Simulation summary

BaTiS3 (Cmc2_1) / HSE06 / computed least direct gap 0.73 eV / computed band gap with spin-orbit coupling 0.73 eV / computed least direct gap with spin-orbit coupling 0.73 eV; vs measured: BaTiS3 (hexagonal room-temperature phase, P63cm): band gap 0.3 eV (300 K, scanning tunnelling spectroscopy); BaTiS3 (hexagonal, P63cm): band gap 0.3 eV (approximate value)
RbLuMgS3 (Cmcm) / HSE06 / computed least direct gap 4.05 eV / computed band gap with spin-orbit coupling 3.93 eV
BaYCuSe3 (P2_1/m) / r²SCAN+rVV10 / computed least direct gap 0.83 eV
chalcopyrite CuBSe2 / HSE06 / computed least direct gap 2.36 eV / computed band gap with spin-orbit coupling 2.32 eV
C16H13ClO3S (P-1) / HSE06 / computed least direct gap 3.97 eV / computed band gap with spin-orbit coupling 3.95 eV
Sr2EuPtO6 (P21/c) / HSE06 / computed least direct gap 0.96 eV
Pb3EuCl8 (R-3m) / HSE06 / computed least direct gap 1.11 eV
Co2Nb2O7 (C2/m) / HSE06 / computed least direct gap 3.77 eV
BiOsO4 (P2_1/c) / HSE06 / computed least direct gap 2.00 eV / density 9.80 g/cm³ / energy above competing phases 14 meV/atom
CuCo4GaSe8 (F-43m) / r²SCAN / computed least direct gap 0.76 eV
Fr2TlAlH6 (Fm-3m) / r²SCAN / computed least direct gap 2.40 eV / computed band gap with spin-orbit coupling 1.34 eV / computed least direct gap with spin-orbit coupling 1.77 eV
ZnSc2Se4 (Fd-3m) / HSE06 / computed least direct gap 1.01 eV / computed band gap with spin-orbit coupling 0.85 eV / computed least direct gap with spin-orbit coupling 0.85 eV; vs measured: band gap 1.33 eV (powder, band-to-band photoluminescence peak), band gap 1.35 eV (powder, diffuse reflectance)
RbVBrCl4 (C2/m) / HSE06 / computed least direct gap 2.43 eV
Cs3NaAg2As2 (Pm) / HSE06 / computed least direct gap 1.52 eV / computed band gap with spin-orbit coupling 1.42 eV
ZnNiFe4O8 (R3m) / HSE06 / computed least direct gap 3.26 eV; vs measured: Ni0.5Zn0.5Fe2O4 (alloy, Fd-3m): optical gap 1.97 eV (ceramic, direct, sintered at 1000 C)
Mg3PtO2(BO3)2 (C2/m) / HSE06 / computed least direct gap 4.30 eV / computed band gap with spin-orbit coupling 4.17 eV / computed least direct gap with spin-orbit coupling 4.32 eV
Cs4Bi2S5 (Cm) / r²SCAN+rVV10 / computed least direct gap 2.46 eV / computed band gap with spin-orbit coupling 2.12 eV
Hg3AsS4Cl (P63mc) / r²SCAN+D3 / computed least direct gap 2.13 eV
C12H12FN5O3 (P-1) / r²SCAN+rVV10 / computed least direct gap 3.72 eV
SrZrCl6 (R-3) / HSE06 / computed least direct gap 5.01 eV / computed band gap with spin-orbit coupling 4.92 eV
PbBiO(AsO4) (C2/m) / GW (G₀W₀@r²SCAN) / computed least direct gap 4.36 eV / quasiparticle weight at valence top 0.77 / quasiparticle weight at conduction bottom 0.83 / computed band gap with spin-orbit coupling 4.11 eV / computed least direct gap with spin-orbit coupling 4.14 eV
SrCdO2 (R-3m) / HSE06 / computed least direct gap 3.71 eV
SrSe (R3m) / r²SCAN+rVV10 / computed least direct gap 3.13 eV; vs measured: SrSe (Fm-3m): smallest direct gap 4.47 eV (single crystal, optical spectra)
SrHfN2 (I-42d) / HSE06 / computed least direct gap 3.30 eV / computed band gap with spin-orbit coupling 3.17 eV / computed least direct gap with spin-orbit coupling 3.25 eV